Calculated properties

When RbLi6SbO6 (R-3m, #166) is calculated with DFT-r2SCAN, the field gradient Vzz (O) is 8.06 ×10²¹ V/m², the field gradient's asymmetry (O) is 0.12, the quadrupole coupling size (O) is 4.99 MHz and the highest NQR line (O) is 1.49 MHz.
When Ca4AlGa3O10 (Fmm2, #42) is calculated with DFT-HSE06, the highest zone-centre vibration of the computed cell is 796.9 cm⁻¹ and the energy of mixing from Ca2Al2O5 and Ca2Ga2O5 in the Fmmm structure is 6.541 meV/atom.
We ran DFT-r2SCAN on Pt2Au (I4/mmm, #139) and found that its states at the Fermi level is 1.19 per eV per atom.
Experimentally, PVO4 (Cmcm) has an ordered moment of 0.8 μB (for V, at 2 K, by neutron diffraction, on a powder). We ran DFT-r2SCAN on orthorhombic PVO4 (Cmcm, #63) (remark: not the ground state) and found that its largest spin moment on one atom is 1.644 μB.
When C10H8CdN6Se2 (P21/c, #14) is calculated with r2SCAN+rVV10, the elastic constant (C46) is -2.3 GPa.
We ran DFT-r2SCAN on CoGa3 (P42/mnm, #136) and found that its mean phonon frequency (Co) is 232 cm-1 and its mean phonon frequency (Ga) is 143 cm-1.
When Ga2Ge (Pmna) is calculated with DFT-r2SCAN, the density is 5.72 g/cm³, the energy above competing phases is 58 meV/atom, the cohesive energy is 3.13 eV/atom and the states at Fermi level is 0.20 per eV per atom.
We ran r2SCAN+rVV10 on tetragonal HfO2(001) covered by Si3Ge(110) [diamond structure (100)] and found that its shortest distance across is 1.69 Å and its interface dipole is 0.195 eV.
We ran HSE06, of the electrons alone, at long wavelengths on Ba2CaTeO6 (Fm-3m, #225) and found that its birefringence is 0.000 and its refractive index is 1.880.
When DyCo4B4 (P42/nmc, #137) is calculated with DFT-r2SCAN, the states at the Fermi level is 0.38 per eV per atom.
We ran Meep, on r2SCAN with the gap of VASP's G0W0 from r2SCAN on BaLaMgRuO6 (I-4, #82) (gap: G0W0, wavelength: 365, period: 100, width: 30, height: 150) and found that its wire-grid extinction ratio at 365 nm is 3.7 dB and its wire-grid transmittance at 365 nm is 89 %.
We ran DFT-r2SCAN on BaPdO3 (P63/mmc, #194) (remark: has imaginary modes) and found that its most imaginary phonon frequency is -55 cm-1, its highest phonon frequency is 613 cm-1 and its highest longitudinal phonon frequency at gamma is 609 cm-1.
When Y6In3O2 (I4/mmm, #139) is calculated with MACE-MPA-0 (machine-learned potential), the lowest optical phonon at the zone centre (negative if imaginary) is 44.82 cm⁻¹.
We ran r2SCAN+rVV10 on C12H11Cl2N3Zn (P-1) and found that its electron density of states mass is 4.6 m_e, its effective density of conduction states at 300 K is 2.5e+20 per cm³, its distance to the next conduction band is 0.11 eV, its hole mass is 4.9 m_e, its hole density of states mass is 6.8 m_e and its effective density of valence states at 300 K is 4.4e+20 per cm³.
When an antimony self-interstitial in GaAlSb2 (I-42d, #122) is calculated with r2SCAN+rVV10 with HSE06 band edges, the emission width at 300 K (electron capture at charge 0) is 0.20 eV.
When praseodymium at the cadmium position in CdGaSbS (R3m, #160) is calculated with r2SCAN+rVV10 with HSE06 band edges (remark: 4f levels left out), the transition level above valence band (+1/0) is 0.90 eV and the transition level below conduction band (+1/0) is 0.01 eV.
When CdSb2O6 (P-31m, #162) is calculated with DFT-r2SCAN, the electron density of states mass is 0.27 m_e, the effective density of conduction states at 300 K is 3.5e+18 per cm³, the distance to the next conduction band is 4.05 eV, the hole mass is 4.4 m_e, the hole density of states mass is 13 m_e and the effective density of valence states at 300 K is 1.1e+21 per cm³.
We ran DFT-r2SCAN on ZrNbC (P3m1, #156) (superlattice with a 3 + 3 repeat) and found that its density is 6.965 g/cm³, its mean distance to the nearest neighbour is 2.244 Å, its lattice constant a is 3.221 Å, its lattice constant c is 15.61 Å, its mean distance from Nb to its 3 nearest neighbours is 2.213 Å and its mean distance from Zr to its 3 nearest neighbours is 2.289 Å.
We ran r2SCAN+U on FeSnSbO6 (P42nm, #102) (for T = 300 K) and found that its cubic forces at classical thermal displacements percent of harmonic is 13, its four phonon percent of heat carrying phonons scattering is 3 and its tunnelling percent of conductivity is 2.
We ran r2SCAN+rVV10 on C24H12B2N4O4 (P-1, #2) and found that its nearest neighbours (C–H) is 1.08 Å, its nearest neighbours (C–N) is 1.16 Å, its nearest neighbours (C–C) is 1.35 Å, its nearest neighbours (C–O) is 1.37 Å and its nearest neighbours (B–O) is 1.39 Å.
We ran r2SCAN+U on Ra2MnCmO6 (Fm-3m, #225) and found that its nearest neighbours (Mn–O) is 1.96 Å, its nearest neighbours (Cm–O) is 2.23 Å and its nearest neighbours (Ra–O) is 2.97 Å.
When Fe4PdAl5 (P4/mmm, #123) is calculated with r2SCAN with spin–orbit coupling, the orbital moments (spins along c, Pd) is 0.004 μB and the orbital moments (spins along a, Pd) is 0.009 μB.
When IrPTe (Pmn21, #31) is calculated with DFT-r2SCAN, the energy above hull is 46 meV/atom, the cohesive energy is 4.80 eV/atom, the density is 10.08 g/cm³ and the formation energy with spin-orbit coupling is -0.527 eV/atom.
We ran r2SCAN with spin–orbit coupling on hexagonal GST147 (P-3m1, #164) (remark: The undoped crystal's own electrons and holes change the coefficient by 10 μV/K or more up to 10¹⁸ per cm³ at 300 K, up to 10¹⁹ at 600 K and up to 10²⁰ at 900 K, and the second set's often at heavier doping and lower temperature too. Those values hang on the gap, and on giving electrons and holes the same relaxation time. r2SCAN usually makes a gap too narrow. HSE06 gives these bands a gap of 0.10 eV) and found that its undoped carriers of each sign (300 K) is 7.3e+17 per cm³, its undoped carriers of each sign (600 K) is 6.1e+18 per cm³ and its undoped carriers of each sign (900 K) is 2.3e+19 per cm³.